Simulation summary

When TlVCl3 (Pnma, #62) is calculated with r²SCAN+U+rVV10, the magnetization M is 0.0 Bohr magnetons per atom.
When KAuTe2 (C2/m, #12) is calculated with rev-vdW-DF2, the magnetization M is 0.0 Bohr magnetons per atom.
When AlB2-type HoB2 is calculated with r2SCAN (remark: 4f moments left out), the magnetization M is 0.0 Bohr magnetons per atom. In experiments on HoB2 (P6/mmm), the net moment is 3 μB/atom (in a field of 5 T, at 2 K, by magnetisation, on a single crystal).
We ran r2SCAN on CsMg2InBr6 (P-6m2, #187) and found that its magnetization M is 0.0 Bohr magnetons per atom.
When PrAsTe (Pnma) is calculated with PBE (remark: 4f moments left out), the magnetization M is 0.0 Bohr magnetons per atom.
We ran r²SCAN+rVV10 on HgZn3 (R-3m, #166) and found that its magnetization M is 0.0 Bohr magnetons per atom.
We ran r2SCAN on Na2MnO4 (Fd-3m) and found that its magnetization M is 0.1 Bohr magnetons per atom.
When tetragonal CsPb2Cl5 (I4/mcm) is calculated with r²SCAN+rVV10, the magnetization M is 0.0 Bohr magnetons per atom.